Computed values

Formula	Space group	Case	Functional	Remark	Highest Γ-point phonon frequency [cm-1]	experiment
chalcopyrite ZnGeP2	-	-	vdW-DF-cx	without LO-TO splitting	386	highest zone-centre phonon 399 cm⁻¹ (optical phonon spectroscopy)
Ga3InAs4	Pmm2, no. 25	-	PBEsol	without LO-TO splitting	260	-
HfCaK2S4	P2/m, no. 10	-	HSE06	without LO-TO splitting	316	-
CoW	Pmma, no. 51	-	PBEsol	without LO-TO splitting	269	-
zinc-blende GaN	-	shear strain of +1.5% between the [110] and [001] directions	PBEsol	without LO-TO splitting	539	unstrained GaN (F-43m): highest zone-centre phonon 552 cm⁻¹
AuAg5F4	Cm, no. 8	-	r2SCAN	without LO-TO splitting	294	-
Ga2Cs2As2O	C2/m, no. 12	shear strain of +4.5% between the [100] and [010] directions	r2SCAN	without LO-TO splitting	638	-
FrRb2TaO4	I-42m	-	r2SCAN	without LO-TO splitting	831	-
Ag8Ga	I4/mmm	-	PET-OMat-S (machine-learned potential)	without LO-TO splitting	139	-
Mo3Nb2	R-3m, no. 166	pressurized to 6 GPa	PBEsol	without LO-TO splitting	259	-
Al6Cu2YLa	Amm2, no. 38	fixed LaYCu2In6 cell	PBEsol	without LO-TO splitting	242	-
CaBeSn2P4	I-4	-	B3LYP	without LO-TO splitting	448	-
TaPd2Au	I4/mmm	-	r2SCAN	without LO-TO splitting	195	-
Zn2Pt3Sb	P-3m1, no. 164	-	PBEsol	without LO-TO splitting	203	-
L12 Pt3Ag	Pm-3m	+0.8% biaxial strain in the (001) plane	LDA	without LO-TO splitting	215	-
ceria (CeO2)	-	biaxially strained by +1.5% in the (111) plane, cell otherwise fixed	PBEsol	without LO-TO splitting	415	unstrained CeO2 (cubic fluorite, Fm-3m): highest zone-centre phonon 464 cm⁻¹ (ceramic, 300 K, Raman scattering)
NbTaIn2O8	P2, no. 3	-	PBEsol	without LO-TO splitting	796	-
Tm4Ba3O9	R32, no. 155	-	HSE06	without LO-TO splitting	688	-
V7Ge	Pm-3, no. 200	-	PBEsol	without LO-TO splitting	318	-
MgMnGa4Se8	P-4	-	r²SCAN+rVV10	without LO-TO splitting	307	-
In2Pt2CdMg	P-4m2, no. 115	+2% (001) biaxial strain	r2SCAN	without LO-TO splitting	249	-
Sn2CGe	R3m, no. 160	-	r2SCAN	without LO-TO splitting	572	-
SrBi2S6	P-31m	+2% uniaxial strain along [1-100]	PBEsol	without LO-TO splitting	288	-
Al2In3As5	R3m, no. 160	pressurized to 2 GPa	SevenNet-l3i5+D3(BJ) (machine-learned potential)	without LO-TO splitting	357	-